Simulation summary

1. ZnLaGeBr (R-3m): r2SCAN+rVV10 energy above the ground-state hull 53 meV/atom, atomisation energy per atom 4.02 eV/atom, volumetric mass density 5.56 g/cm3
2. Ni6TeO8 (Fm-3m): r2SCAN+U shear modulus G 80 GPa, Young's modulus (Y) 205 GPa
3. Fe2MnGd2 (Immm), at 7.5 gigapascals: PBEsol+SOC density of states within about 0.2 eV of the Fermi energy 1.049 states/eV per atom, largest local spin magnetic moment μ_spin 6.841 Bohr magnetons, maximum magnitude of the site-projected orbital moment 0.020 Bohr magnetons
4. AuPd3Ca2Si4 (P-4m2): r2SCAN reflectance (λ = 450 nm) 42 %, reflectance (λ = 550 nm) 53 %, reflectance (λ = 633 nm) 63 %, reflectance (λ = 650 nm) 63 %
5. a-Si37.6B2O24.8N35.6: r2SCAN+rVV10 (remark: a learned potential made the glass) constant-volume specific heat (harmonic approximation, 100 K) 0.182 kJ/(kg K), constant-volume specific heat (harmonic approximation, 150 K) 0.334 kJ/(kg K), constant-volume specific heat (harmonic approximation, 200 K) 0.474 kJ/(kg K), constant-volume specific heat (harmonic approximation, 250 K) 0.597 kJ/(kg K), constant-volume specific heat (harmonic approximation, 300 K) 0.702 kJ/(kg K), constant-volume specific heat (harmonic approximation, 400 K) 0.862 kJ/(kg K)
6. a-(Si0.42Ti0.32Ge0.26)O2: r2SCAN+rVV10 (remark: a learned potential made the glass) specific mass 3.08 g/cm3
7. rhombohedral iron(III) fluoride (R-3c): r2SCAN+U 1D u_rms(Fe) at 298 K 0.080 Å, 1D u_rms(F) at 298 K 0.114 Å
8. PdPS (Pbcn), (100) surface, ending in S over Pd: r2SCAN+rVV10 calculated band gap at the surface 1.03 eV
9. tetragonal IrV: HSE06 average volume per atom 13.4 Å3/atom [experimental value: volume = 14.00 Å³/atom (diffraction)]
10. MoO5P (Cc), calculated at 600 K: r2SCAN+U median phonon mean free path for heat conduction 11 nm, median speed of heat-carrying phonons 3.1 km s⁻¹, median phonon scattering time for heat-carrying modes 3.2 ps
11. Ba4PtGa3 (Pmm2): r2SCAN shear modulus G 9.9 GPa, Young's modulus (Y) 26.7 GPa, Poisson coefficient 0.34, volumetric mass density 5.88 g/cm3, incompressibility K 27.9 GPa, universal anisotropy 0.86
12. TiSnBr6 (Fm-3m): PBEsol heat of formation -1.05 eV/atom
13. Sn2Ca4N (I4_1/amd): HSE06 bandgap calculated with spin–orbit coupling (SOC) 0.00 eV
14. Ti2Sc2N3 (P-1), P substituting for N (next to 3 Sc and 3 Ti), 1 of 15 replaced: LDA density of states within about 0.4 eV of the Fermi energy 0.423 states/eV per atom
15. NdSb(100) (Fm-3m) on CdS(110) (F-43m): r2SCAN+rVV10 with HSE06 band edges (remark: this method failed a lab check: a barrier's change between two metals on one substrate; 4f levels left out) Ec − EF at the interface 0.09 eV, EF − Ev at the interface 2.02 eV
16. SnPb3SeTe3 (P4/mmm), +3% equibiaxial strain in (001): LDA (remark: without LO-TO splitting) ω_max(Γ) 126 cm-1
17. ordered Na1.5Li0.5ThS3 (C2/m): r2SCAN mean atoms-in-molecules (AIM) charge on Na 0.87 e, mean atoms-in-molecules (AIM) charge on Li 0.92 e, mean atoms-in-molecules (AIM) charge on Th 2.37 e, mean atoms-in-molecules (AIM) charge on S -1.38 e
18. TaLu3O7 (C222_1): r2SCAN (remark: has imaginary modes) wavenumber of the most imaginary phonon mode -12 cm-1, largest phonon frequency in the Brillouin zone 913 cm-1, frequency of the uppermost LO branch as q → 0 913 cm-1
19. BiCsSiS4 (P2_1/c): r2SCAN+rVV10 average second-order on-site IFC of Cs atoms 27 N/m, average second-order on-site IFC of Bi atoms 98 N/m, average second-order on-site IFC of Si atoms 311 N/m, average second-order on-site IFC of S atoms 131 N/m
20. Ta3SBr7 (Cm): r2SCAN Kurtz–Perry effective second-harmonic generation coefficient dKP 28.6 pm/V, largest nonlinear optical coefficient d with fundamental and second harmonic polarised in the same direction 66.8 pm/V, Miller δ 0.234 pm/V
21. SnCuNi2 (Fm-3m): r2SCAN magnetic moment per atom 0.00 μB/atom
22. BiY4Te2Se (P2/m): r2SCAN+rVV10 worst-axis resistivity scaling figure of merit ρ0 × λ 31.9 ×10⁻¹⁶ Ω m²
23. CsInP2O7 (cesium indium pyrophosphate) (P2_1/c): r2SCAN vibrational free energy at 50 K 86 meV/atom, vibrational free energy at 100 K 83 meV/atom, vibrational free energy at 200 K 72 meV/atom, vibrational free energy at 298 K 54 meV/atom, vibrational free energy at 600 K -33 meV/atom, vibrational free energy at 1000 K -199 meV/atom
24. RuWB6 (Imm2), (0 1 1) facet: r2SCAN specific surface energy 3.18 J/m²